At the r2SCAN level, Ti4InGeC2 (P-6m2, no. 187) shows a bulk modulus B of 150 GPa.

According to r2SCAN, LaZn3In (Cmme, no. 67) has a bulk modulus B of 73 GPa.

According to r2SCAN, Fe2CoAl (Immm, no. 71) has a bulk modulus B of 158 GPa.

According to r²SCAN+rVV10, Cs3KTl2H6 (P-3m1) has a bulk modulus B of 15 GPa.

At the r2SCAN level, Zn3MnS4 (I-42m) shows a bulk modulus B of 74 GPa.

At the r²SCAN+U level, Fe11TiO16 (Pnnm) shows a bulk modulus B of 184 GPa.

At the PBEsol level, Cd5HgZn2Se8 (P3m1, no. 156) shows a bulk modulus B of 54 GPa.

According to r2SCAN, MgZnLa2Ge2 (Immm, no. 71) (keeping the MgZnLa2Sn2 lattice) has a bulk modulus B of 34 GPa.

According to PBEsol, Cd3HgMn2Te6 (P3m1) (remark: not the ground state) has a bulk modulus B of 42 GPa.

At the r²SCAN+rVV10 level, Hg2CdTe3 (Cc) shows a bulk modulus B of 43 GPa.

According to r2SCAN, half-Heusler LiMgSb has a bulk modulus B of 40 GPa.

At the r2SCAN level, PtAl4Si (P4/mmm, no. 123) shows a bulk modulus B of 112 GPa.

According to PBEsol, InAg2Sn4 (C2/m) (on the lattice of PdAg2Sn4) has a bulk modulus B of 107 GPa.

According to r²SCAN+rVV10, Cu2MgSnTe4 (I-42m, no. 121) has a bulk modulus B of 50 GPa.

At the r²SCAN+rVV10 level, BiSbTeSe2 (R3m) shows a bulk modulus B of 34 GPa. Experiment gives BiSbTeSe2 (alloy, R-3m) a bulk modulus of 46.5 GPa (high-pressure X-ray diffraction).

At the r2SCAN level, ScZrPd2Sn2 (R3m, no. 160) shows a bulk modulus B of 115 GPa.

At the rVV10 level, HfTaS3Se (P3m1, no. 156) shows a bulk modulus B of 42 GPa.

At the MACE-MPA-0+D3(BJ) (machine-learned potential) level, ScInO3 (Pna2_1, no. 33) shows a bulk modulus B of 170 GPa.

At the r2SCAN level, OsCu2Zn3 (Cmmm, no. 65) shows a bulk modulus B of 168 GPa.

According to r²SCAN+U+rVV10, C6H20CoN2O12 (P-1) has a bulk modulus B of 27 GPa.

According to GFN1-xTB (tight binding), In5P3As2 (Imm2, no. 44) has a bulk modulus B of 61 GPa.

At the r²SCAN+U level, Ba2V3O9 (P21) shows a bulk modulus B of 54 GPa.

According to PBEsol, ZnIn2SiO6 (R-3, no. 148) has a bulk modulus B of 163 GPa.

According to HSE06+D3(BJ), InAlS3 (C2/m) has a bulk modulus B of 36 GPa.